Computed values

## B2 YMg (Pm-3m)
DFT (PBE) results
heat of formation: -0.1 eV/atom
measured: formation enthalpy = -25.2 kJ/mol (powder)